r2SCAN+rVV10 shifted to the HSE06 gap gives ScSb3S6 in P2_1/m a static refractive index n(0) of 3.15, an optical permittivity ε_opt of 9.89, a 589 nm refractive index of 3.66, a long-wavelength Δn of 0.237, a birefringence at 589 nm of 0.335 and an optical absorption edge at 1 μm⁻¹ (direct transitions only) of 1.89 eV. DD-r2SCANH predicts that C4H6N4O3S2 in P-1 (-1% biaxial strain in the (100) plane) has a theoretical band gap Eg of 6.13 eV. r2SCAN+rVV10 gives the (001) surface of CsCuBr3 in C2221 (ending in CsBr over Br, from the bulk band edges) an E_vac − E_VBM of 5.54 eV. HSE06 gives the (100) surface of Ag2TeO3 in P21/c (ending in Ag2O over TeO, from the bulk band edges) an E_vac − E_VBM of 5.89 eV. PBEsol gives LiFeAs in P4/nmm a ΔEf of -0.47 eV atom⁻¹. r2SCAN predicts that LaGa3O3 in Pmma has a total magnetic moment per atom of 0.00 Bohr magnetons per atom. r2SCAN+U gives CaLaNiFeO6 in Pc (remark: without LO-TO splitting) a maximum zone-center phonon frequency (no LO-TO splitting) of 577 cm-1. EAM (force field) predicts that Ni2CuAl3 in P-3m1 has a cell volume per atom of 13.5 A^3/atom. PBEsol predicts that Si3C4 in C2/m (applied [100]–[010] shear of +1.5%) has a reciprocal of the direction-averaged inverse hole effective mass of 0.455 m0, an elastic strain energy of 1.375 meV/atom and a shear stress τ of 2.954 GPa. r2SCAN predicts that Ca5Au4Ga in P4/mmm has an optical absorption per unit volume of a small spherical particle in water between 400 and 700 nm of 40 μm²/μm³ and an optical absorption per unit volume of a small spherical particle in water between 700 and 1350 nm of 3.8 μm²/μm³. r2SCAN gives Ni3Rh4Si in I4/mmm a worst-axis resistivity scaling figure of merit ρ0 × λ of 12.0 ×10⁻¹⁶ Ω m² and a current spin polarisation P of -5 %. r2SCAN+rVV10 gives the 119Sn Mössbauer effect in Sn3Br5F in C2/m a mean IS (vs. CaSnO3 or SnO2) of 4.14 mm/s. r2SCAN predicts that the 193Ir Mössbauer effect in RhIr4 in I4/m has an iridium isomer shift referenced to metallic iridium of 0.19 mm/s. PBEsol predicts that Pt8Ga in I4/mmm has an elastic stiffness coefficient c33 of 331.2 GPa, an elastic stiffness coefficient c44 of 90.34 GPa, a VRH Poisson's ratio of 0.380, an isotropic aggregate VP of 4.255 km s⁻¹, an aggregate shear-wave velocity VS of 1.872 km s⁻¹ and a ΘD (elastic) of 255.8 K. r2SCAN+rVV10 predicts that Ba2Ge4Te3Se7 in R32 has a ρ_calc of 5.01 g/cc, an E_compound − E_competing phases of 48 meV/atom and a cohesive energy of 3.70 eV atom⁻¹. HISS gives Ag2CdSnS4 in Pm a cell volume per atom of 24.9 A^3/atom. r2SCAN+rVV10 with HSE06 band edges predicts that an Al_{Ge} center in K2GeSe3 in P-1 (defect formation energy minimized over growth conditions) (remark: further charges may be stable) has an E_form (EF at midgap) of 0.43 eV. r2SCAN+DMFT at 600 K with a fixed double counting gives Mn2Al9 in C2/m (double counting: fixed, bands: r2scan, kelvin: 600) a relative DMFT spectral weight of the magnetic ions at the poorer gap edge (taken as 0 for no gap or a gap set by a wide band) of 0.00 %. PBEsol predicts that half-Heusler LuPtSb has a lattice parameter a of 6.452 Å, a ρ_calc of 12.16 g/cc, a mean nearest-neighbour (NN) spacing of 2.794 Å and a minimum interatomic distance of 2.794 Å. Measurements on LuPtSb (F-43m) find a = 6.468 Å (powder XRD). r2SCAN gives VMoRhIr in Pmmm an optical absorption per unit volume of a small spherical particle in water between 400 and 700 nm of 7.4 μm²/μm³ and an optical absorption per unit volume of a small spherical particle in water between 700 and 1350 nm of 3.7 μm²/μm³. r2SCAN+rVV10 gives amorphous Al64Zn29Ca7 oxide (remark: a learned potential made the glass) a volumetric mass density of 3.712 g/cc, a Young's modulus E of 120.671 GPa, a mean coordination of the cations of 4.511, an average distance between bonded atoms of 1.907 Å and a formation energy of -2.819 eV atom⁻¹. r2SCAN+rVV10 predicts that CsSb2S4 in P-1 has a theoretical minimum vertical gap between the valence and conduction bands of 1.83 eV and a theoretical Eg (with SOC) of 1.42 eV. Experiment gives it an optical gap of 2.05 eV (at an unstated temperature). r2SCAN predicts that Sr2Pt6GaGe in C2/m has a Ge 4s orbital occupancy per atom of 1.4, an occupied Ge 4s band center relative to the Fermi level of -9.65 eV, a Ge 4p orbital occupancy per atom of 2.9 and an occupied Ge 4p band center relative to the Fermi level of -4.04 eV. r2SCAN predicts that hexagonal delafossite ScCuO2 (remark: without LO-TO splitting) has a maximum zone-center phonon frequency (no LO-TO splitting) of 749 cm-1.